Compound & Symmetry & System & Method & Result & expt. \\
\hline
rhombohedral Tl₂Nb₆VCl₁₈ & R3̄ & - & r2SCAN+U & heat capacity C_v at 50 K 176 J/(mol K); heat capacity C_v at 100 K 386 J/(mol K); heat capacity C_v at 200 K 567 J/(mol K); heat capacity C_v at 298 K 621 J/(mol K); heat capacity C_v at 600 K 659 J/(mol K); heat capacity C_v at 1000 K 670 J/(mol K) & - \\
orthorhombic ordered Hf₀.₁₂₅Zr₀.₁₂₅Ti₀.₇₅N & Fmmm & - & PBEsol+DMFT & Sommerfeld parameter γ 2.396 mJ/(mol K²) & - \\
trigonal MgSiN₂ & P3m1 & - & PBEsol & lowest Γ-point phonon frequency excluding acoustic modes (imaginary reported as negative) 202.2 cm^-1; average linear thermal expansion coefficient at room temperature 4.551 10⁻⁶/K; linear thermal expansivity normal to the c-axis at room temperature 4.960 10⁻⁶/K; c-axis coefficient of thermal expansion (CTE) at room temperature 3.734 10⁻⁶/K; heat-capacity-weighted average of the mode Grüneisen parameters at room temperature 0.890; C_p at room temperature 63.88 J/(mol K) & MgSiN2 (Pna21): linear thermal expansion coefficient 3.82 10⁻⁶/K (polycrystal, 300 K), linear thermal expansion coefficient 4 10⁻⁶/K (along c, 300 K, neutron powder diffraction), heat capacity 61.72 J/(mol K) (polycrystal, 300 K, adiabatic calorimetry) \\
tetragonal YRh₂In & P4/mmm & - & r2SCAN & energy above the hull (EAH) 96 meV per atom; E_coh 5.06 eV per atom; Fermi-level density of states 0.51 per eV per atom; Sommerfeld constant without mass enhancement 4.84 mJ/(mol K²); ρ_calc 9.37 g/cm³ & - \\
Ba4Sr4Cu7CoO24 & Cm & - & r2SCAN & energy above the hull (EAH) 162 meV per atom; E_coh 4.43 eV per atom; Fermi-level density of states 0.52 per eV per atom; Sommerfeld constant without mass enhancement 48.8 mJ/(mol K²); ρ_calc 6.29 g/cm³ & - \\
rhombohedral Pd₃Cd₂In₂ & R3̄m & - & r2SCAN & energy above the hull (EAH) 6 meV per atom; E_coh 3.24 eV per atom; Fermi-level density of states 0.29 per eV per atom; Sommerfeld constant without mass enhancement 4.76 mJ/(mol K²); ρ_calc 9.73 g/cm³ & - \\
hexagonal La₃Rh₂PdSn₃ & P6̄2m & - & r2SCAN & energy above the hull (EAH) 20 meV per atom; E_coh 5.01 eV per atom; Fermi-level density of states 0.49 per eV per atom; Sommerfeld constant without mass enhancement 10.44 mJ/(mol K²); ρ_calc 8.60 g/cm³; spin-orbit-corrected formation energy per atom -0.943 eV per atom & - \\
tetragonal WPd₂Ag & P4/mmm & - & r2SCAN & energy above the hull (EAH) 59 meV per atom; E_coh 4.78 eV per atom; Fermi-level density of states 0.47 per eV per atom; Sommerfeld constant without mass enhancement 4.40 mJ/(mol K²); ρ_calc 13.48 g/cm³; spin-orbit-corrected formation energy per atom -0.008 eV per atom & - \\
Zr4RuAlC2 & P-6m2 & (11-20) surface, 4.9 Å film & PBEsol+DMFT & Sommerfeld parameter γ 18.312 mJ/(mol K²) & - \\
orthorhombic Y₃Co₄Ge₄ & Immm & - & r2SCAN & energy above the hull (EAH) 27 meV per atom; E_coh 4.84 eV per atom; Fermi-level density of states 0.28 per eV per atom; Sommerfeld constant without mass enhancement 7.4 mJ/(mol K²); ρ_calc 7.00 g/cm³ & - \\
PdAl & P213 & - & r2SCAN & energy above the hull (EAH) 0.0 meV per atom; E_coh 4.77 eV per atom; Fermi-level density of states 0.25 per eV per atom; Sommerfeld constant without mass enhancement 1.20 mJ/(mol K²); ρ_calc 7.70 g/cm³ & PdAl (rhombohedral, R-3): density 7.75 g/cm³ (298 K, X-ray density, X-ray diffraction) \\
hexagonal SrZnAl & P6̄m2 & - & r2SCAN & energy above the hull (EAH) 42 meV per atom; E_coh 2.53 eV per atom; Fermi-level density of states 0.59 per eV per atom; Sommerfeld constant without mass enhancement 4.20 mJ/(mol K²); ρ_calc 3.87 g/cm³ & - \\